Formula	Space group	Case	Theory	Remark	Result	experiment
NaCaCdP	F-43m	-	PET-OMAD-S (machine-learned potential)	-	softest optical mode frequency at q = 0 (negative if unstable) 85.50 1/cm	-
WRu4Al3	I4/mmm	-2.25% strain applied along the [100] axis	MACE-MPA-0 (machine-learned potential)	-	softest optical mode frequency at q = 0 (negative if unstable) 115.5 1/cm	-
PdSb2 (palladium diantimonide)	Pnnm	-	DFT (PBEsol)	-	softest optical mode frequency at q = 0 (negative if unstable) 69.38 1/cm	-
Ni2In	Fd-3m	-	PET-OMat-S (machine-learned potential)	-	softest optical mode frequency at q = 0 (negative if unstable) 70.45 1/cm	-
Ga2O3	Pbcn	-1% biaxial strain in the (100) plane	DFT (PBEsol)	-	softest optical mode frequency at q = 0 (negative if unstable) 136.4 1/cm; one-third of the trace of the high-frequency dielectric tensor 4.651; long-wavelength refractive index n∞ averaged over polarisation directions 2.157	unstrained Ga2O3 (C2/m): electronic permittivity = 3.7 (square of refractive index); unstrained Ga2O3 (β, C2/m): refractive index = 1.9 (approximate, near infrared)
Ni2CuIn	P4/mmm	-	DFT (PBEsol)	-	softest optical mode frequency at q = 0 (negative if unstable) 125.7 1/cm	-
CsNaCaH4	I4mm	-	DFT (PBEsol)	-	softest optical mode frequency at q = 0 (negative if unstable) -214.6 1/cm; one-third of the trace of the high-frequency dielectric tensor 3.438; long-wavelength refractive index n∞ averaged over polarisation directions 1.854; optical anisotropy Δn (ne − no) -0.010	-
TaNbAsP	Pmm2	(001) in-plane biaxial strain of -3%	SevenNet-l3i5 (machine-learned potential)	-	softest optical mode frequency at q = 0 (negative if unstable) 59.43 1/cm	-
In2Au4AsBi	Fmmm	using the In2Au4SbBi cell parameters	DFT (PBEsol)	-	softest optical mode frequency at q = 0 (negative if unstable) 14.83 1/cm	-
Hf4C3N	P4/mmm	-	DFT (PBEsol)	-	softest optical mode frequency at q = 0 (negative if unstable) 111.9 1/cm; ab-plane electron-phonon resistivity at room temperature 13.12 μΩ cm; phonon-limited resistivity along the c axis at room temperature 18.06 μΩ cm; λ 0.337; mean free path of electrons at room temperature 12.73 nm	-
Ba2SrCaS4	P2/m	+1.5% uniaxial strain along [100]	PET-OMAD-S (machine-learned potential)	-	softest optical mode frequency at q = 0 (negative if unstable) 65.20 1/cm	-
CaAg4P2	Cmmm	-	DFT (PBEsol)	-	softest optical mode frequency at q = 0 (negative if unstable) 76.91 1/cm	-
CuScS2	I-42d	-	r2SCAN meta-GGA	-	softest optical mode frequency at q = 0 (negative if unstable) 65.37 1/cm	-
CdCuOS	P4/nmm	-	HSE03	doubtful: it relaxed to a cell whose proportions differ from the given one's by over 8%	softest optical mode frequency at q = 0 (negative if unstable) 16.49 1/cm	-
MgZnPbSnSe4	P2/m	-	SevenNet-l3i5 (machine-learned potential)	-	softest optical mode frequency at q = 0 (negative if unstable) -47.50 1/cm	-
Rh2AuGe	P4/mmm	-	PET-OMat-S (machine-learned potential)	-	softest optical mode frequency at q = 0 (negative if unstable) 15.01 1/cm	-
CrPt2	Immm	-	HSE06 hybrid DFT	not the ground state; doubtful	softest optical mode frequency at q = 0 (negative if unstable) 112.6 1/cm	-
GaAl4N2As3	R3m	-	r2SCAN meta-GGA	-	softest optical mode frequency at q = 0 (negative if unstable) 51.99 1/cm	-
YTeBr	Pmmn	(001) in-plane biaxial strain of -1%	HSE06+D3	-	softest optical mode frequency at q = 0 (negative if unstable) 46.10 1/cm	-
ScZrGa	I4mm	-	PET-OMat-S (machine-learned potential)	-	softest optical mode frequency at q = 0 (negative if unstable) 143.2 1/cm	-
V4CrMo3	Fmmm	-	SevenNet-0 (machine-learned potential)	doubtful: it relaxed to a cell whose proportions differ from the given one's by over 8%	softest optical mode frequency at q = 0 (negative if unstable) 56.82 1/cm	-
MgZn2Te3	P-3m1	-	DFT (PBEsol)	-	softest optical mode frequency at q = 0 (negative if unstable) -35.66 1/cm	-
LiCd2GaS4	I-42m	(001) in-plane biaxial strain of -3%	r2SCAN meta-GGA	-	softest optical mode frequency at q = 0 (negative if unstable) 68.20 1/cm	-
2H-cuprous aluminate	P6_3/mmc	biaxially strained by -3.6% in the (11-20) plane, cell otherwise fixed	r2SCAN meta-GGA	-	softest optical mode frequency at q = 0 (negative if unstable) 45.02 1/cm; one-third of the trace of the high-frequency dielectric tensor 5.385; long-wavelength refractive index n∞ averaged over polarisation directions 2.321	unstrained CuAlO2 (R-3m): electronic permittivity = 5.1 (single crystal, in the basal plane, fit to refractive-index dispersion from interference fringes)